DFT results

compound & symmetry & case & measured & method & result \\
\hline
MnSnO3 & R3c & - & - & r2SCAN+U & electron density of states mass 0.28 m_e; effective density of conduction states at 300 K 3.6e+18 per cm³; distance to the next conduction band of its spin 3.48 eV; hole mass 4.1 m_e; hole density of states mass 5.2 m_e; effective density of valence states at 300 K 3e+20 per cm³ \\
Fd-3m Ti2C(111) on Pbcn W2C(010) & - & - & - & r2SCAN+rVV10 & work of separation 5.25 J/m²; shortest distance across 2.13 Å \\
Sc$_{4}$Rh$_{8}$Zn$_{2}$AlGa & I4/mmm & - & - & PET-OMat-S (machine-learned potential) & elastic constant C44 71.94 GPa; Poisson's ratio (Hill average) 0.302; longitudinal speed of sound in a polycrystal 5.387 km/s; transverse speed of sound in a polycrystal 2.868 km/s; elastic Debye temperature 385.3 K \\
Ca$_{7}$Pd$_{2}$Au$_{2}$ & Imm2 & - & - & r²SCAN & magnetic moment 0.00 μB per atom \\
BiAlO$_{3}$ & Pcca & at a temperature of 300 K & - & r²SCAN & frequency below which heat is carried (50%) 51 cm-1; frequency below which heat is carried (90%) 314 cm-1 \\
Be$_{2}$Si$_{2}$As$_{3}$P & C2 & V$_{\mathrm{P}}$ defect & - & r2SCAN with HSE06 band edges & unpaired electrons (charge +1) 0.00; unpaired electrons (charge 0) 1; unpaired electrons (charge -1) 0.00 \\
Y3Pt4Zn2 & C2/m & - & - & r²SCAN & interband ε2 (3 eV) 13; interband ε2 (5 eV) 6.1 \\
MgBe3O4 & Pna21 & - & - & HSE & magnetic moment 0.00 μB per atom \\
β-gallium selenide & - & uniaxial strain ∥ [1-100]: -0.75% & unstrained GaSe (P63/mmc): band gap = 2.0 eV & DFT-LDA & calculated band gap 0.85 eV \\
α-aluminum oxide & R-3c & As$_{\mathrm{Al}}$ defect, in the growth limit that most favours this defect & - & r2SCAN with HSE06 band edges & formation energy with Fermi level in mid gap 3.07 eV \\
Co$_{3}$Ni$_{2}$Ir$_{4}$ & C2/m & - & - & r²SCAN & site moments (Ni) 0.93 μB \\
Ge–GaPSb (Sb fraction 0.375) heterointerface grown on Ge(110) & - & - & - & HSE06+SOC & hole barrier from the first layer into the second 0.318 eV; calculated first layer's gap 0.716 eV \\